First-principles data

We ran GGA-PBE on the Ti-Ag-Ni-Al compound TiAgNiAl in No. 99 and found that its density of states within about 0.2 eV of the Fermi level is 0.801 states/eV per atom, its mean Fermi velocity is 3.787 10⁵ m/s, its spin polarisation near the Fermi level is 16.23 % and its largest spin moment on one atom is 0.530 μB.
When Pb3C2Ge in P3m1 is calculated with PBE+D3, the density of states within about 0.2 eV of the Fermi level is 0.238 states/eV per atom.
We ran LDA on LiIrGa2 in Fm-3m (at 3 GPa) and found that its density of states within about 0.2 eV of the Fermi level is 0.366 states/eV per atom and its mean Fermi velocity is 8.425 10⁵ m/s.
We ran GGA-PBEsol on the Ti-Ir-Al compound TiIrAl2 in No. 119 (keeping the TiAgAl2 lattice) and found that its density of states within about 0.2 eV of the Fermi level is 0.595 states/eV per atom, its mean Fermi velocity is 3.638 10⁵ m/s, its Drude plasma energy (mean over directions) is 3.965 eV, its Drude plasma energy (in the basal plane) is 2.991 eV, its Drude plasma energy (along c) is 5.410 eV and its resistivity times mean free path, ρλ (mean over directions) is 13.69 10⁻¹⁶ Ω m².
We ran LDA on hcp Hf in P63/mmc (at 4.5 GPa) and found that its density of states within about 0.2 eV of the Fermi level is 0.795 states/eV per atom and its mean Fermi velocity is 3.402 10⁵ m/s.
We ran r²SCAN on the Li-Zn compound Li2Zn in No. 139 and found that its density of states within about 0.2 eV of the Fermi level is 0.364 states/eV per atom and its mean Fermi velocity is 8.398 10⁵ m/s.
We ran GGA-PBE on B2 VRu in Pm-3m (+3.6% shear strain between [001] and [110]) and found that its density of states within about 0.2 eV of the Fermi level is 1.648 states/eV per atom, its mean Fermi velocity is 2.918 10⁵ m/s, its energy relative to the unstrained cell is 5.924 meV/atom and its shear stress is 3.808 GPa.
When YCu in Pm-3m is calculated with AM05, the density of states within about 0.2 eV of the Fermi level is 0.573 states/eV per atom and the mean Fermi velocity is 5.898 10⁵ m/s.
We ran GGA-PBEsol on hexagonal Ag2O in P-3m1 and found that its density of states within about 0.2 eV of the Fermi level is 0.633 states/eV per atom, its mean Fermi velocity is 3.868 10⁵ m/s, its Drude plasma energy (mean over directions) is 4.848 eV, its Drude plasma energy (in the basal plane) is 4.812 eV, its Drude plasma energy (along c) is 4.919 eV and its resistivity times mean free path, ρλ (mean over directions) is 10.12 10⁻¹⁶ Ω m².
We ran optB88-vdW on the Lu-Zn-Sn compound LuZnSn in No. 216 and found that its density of states within about 0.2 eV of the Fermi level is 0.561 states/eV per atom and its mean Fermi velocity is 6.042 10⁵ m/s.
As measured, unstrained Ag (Fm-3m) has a plasma energy of 9.01 eV (Drude fit by eye to infrared optical constants), a plasma energy of 9.02 eV (Drude fit to optical data) and a plasma energy of 9 eV. When Ag in Fm-3m (-3% biaxial strain in the (001) plane, other dimensions held) is calculated with PW91, the density of states within about 0.2 eV of the Fermi level is 0.250 states/eV per atom, the mean Fermi velocity is 14.55 10⁵ m/s, the Drude plasma energy (mean over directions) is 9.490 eV, the Drude plasma energy (in the basal plane) is 9.487 eV, the Drude plasma energy (along c) is 9.495 eV and the resistivity times mean free path, ρλ (mean over directions) is 8.063 10⁻¹⁶ Ω m².
When NbTa in Pm-3m is calculated with LDA, the density of states within about 0.2 eV of the Fermi level is 1.418 states/eV per atom, the mean Fermi velocity is 5.545 10⁵ m/s, the shear modulus (Hill average) is 50.05 GPa, the Young's modulus (Hill average) is 138.8 GPa, the elastic constant C11 is 289.1 GPa and the elastic constant C12 is 161.9 GPa.
We ran GGA-PBEsol on tetragonal diplatinum silicide (biaxial ε∥ = +3%, (001) plane) and found that its density of states within about 0.2 eV of the Fermi level is 0.471 states/eV per atom, its mean Fermi velocity is 5.927 10⁵ m/s, its Drude plasma energy (mean over directions) is 6.632 eV, its Drude plasma energy (in the basal plane) is 6.954 eV, its Drude plasma energy (along c) is 5.936 eV and its resistivity times mean free path, ρλ (mean over directions) is 9.731 10⁻¹⁶ Ω m².
When the platinum nickel silicide PtNiSi4 in No. 166 (P = 2.5 GPa) is calculated with LDA, the density of states within about 0.2 eV of the Fermi level is 0.322 states/eV per atom.
When the Hf-Au-Zn compound Hf3AuZn2 in No. 164 (+3% [0001] uniaxial strain, lateral dimensions fixed) is calculated with GGA-PBEsol, the density of states within about 0.2 eV of the Fermi level is 0.924 states/eV per atom, the energy relative to the unstrained cell is 8.258 meV/atom and the uniaxial stress, positive in tension is 5.285 GPa.
When zinc-blende SnGe (biaxial ε∥ = -1.6%, (001) plane) is calculated with r²SCAN, the density of states within about 0.2 eV of the Fermi level is 0.013 states/eV per atom, the energy relative to the unstrained cell is 4.802 meV/atom and the mean in-plane stress, positive in tension is -1.633 GPa.